Calculated properties

the tetragonal CaPd2Au4 (112) surface (I4/mmm, no. 139) was studied in the study of adsorption in HSE06 (starting from r2SCAN's structures), where its adsorption energy of O by HSE06 equals 1.65 eV.
Within r2SCAN+rVV10, triclinic C8H6BrN3O2 (P-1, no. 2) is found to have a mean electron mass of 4.40 electron masses.
Within r2SCAN meta-GGA, orthorhombic TiGe7O16 (Cmmm, no. 65) (temperature: 300) is found to have a lattice thermal conductivity in its best direction at 300 K by the Boltzmann equation in r2SCAN of 31.04 W/(m K), a mean lattice thermal conductivity with one isotope of each element at 300 K by the Boltzmann equation in r2SCAN of 28.24 W/(m K), a share of the heat-carrying phonons' scattering that is by four-phonon collisions at 300 K by the Boltzmann equation in r2SCAN of 4.0 %, a free path beyond which half of the heat is carried at 300 K by the Boltzmann equation in r2SCAN of 77.3 nm, a lattice thermal conductivity along a at 300 K by the Boltzmann equation in r2SCAN of 25.27 W/(m K) and a lattice thermal conductivity along b at 300 K by the Boltzmann equation in r2SCAN of 25.69 W/(m K).
Within r2SCAN+rVV10, tetragonal HgGaAlSe4 (I-4, no. 82) is found to have an energy above hull of 1 meV/atom, a cohesive energy of 3.32 eV/atom, a density of 5.71 g/cm³ and a formation energy with spin-orbit coupling of -0.707 eV/atom.
Within r2SCAN meta-GGA, orthorhombic terbium chromite (Pnma, no. 62) (remark: 4f moments left out) is found to have a largest atomic moment of 2.34 μB, a magnetisation of 0.00 T and a lead of parallel spins over the best other order of -36 meV per magnetic atom. When it is measured, the ordered moment is 8.38 μB (for Tb, neutron diffraction).
Within r2SCAN meta-GGA, tetragonal Mg3Pt12In (P4/mmm, no. 123) is found to have an interband ε2 (0.5 eV) of 59, an interband ε2 (0.75 eV) of 36, an interband ε2 (1 eV) of 33, an interband ε2 (1.25 eV) of 36, an interband ε2 (1.5 eV) of 31 and an interband ε2 (2 eV) of 33.
The 119Sn Mössbauer spectrum of LiNbO3-type magnesium metastannate was studied in r2SCAN meta-GGA, where its isomer shift against CaSnO3 or SnO2 (Sn) equals 0.15 mm/s, its quadrupole splitting (Sn) equals -0.21 mm/s, its field gradient Vzz (Sn) equals 2.49 ×10²¹ V/m² and its field gradient's asymmetry (Sn) equals 0.00.
Within SCAN+rVV10, Ba2Cd3Ge (R-3m) is found to have a density of states within about 0.2 eV of the Fermi level of 0.628 states/eV per atom.
Zn12Bi (I4/mmm) was studied in r2SCAN meta-GGA, where its colour CIELAB (L*) equals 94, its colour CIELAB (a*) equals 0.00, its colour CIELAB (b*) equals 0.00 and its colour CIELAB (C*) equals 0.00.
Within DFT (PBEsol), Ba3Ag2Sb4 (C2/m) (+4.5% shear strain between [001] and [010]) is found to have a calculated band gap of 0.00 eV.
orthorhombic indium diiodide (Pnna, no. 52) was studied in Boltzmann equation in r2SCAN+rVV10, where its mean width of the phonons, as a share of their frequency, at 300 K by the Boltzmann equation in r2SCAN equals 9.43 %.
tetragonal HfZrPd2Cu2Ga2 (P-4m2, no. 115) was studied in r2SCAN meta-GGA, where its unscreened plasma energy of free electrons equals 3.99 eV, its lowest plasmon equals 14.06 eV, its sunlight absorbed by an opaque piece equals 49 %, its daylight through a 10 nm film equals 31 %, its width of hyperbolic range equals 0.00 eV and its mean interband ε2 from 800 to 2500 nm equals 25.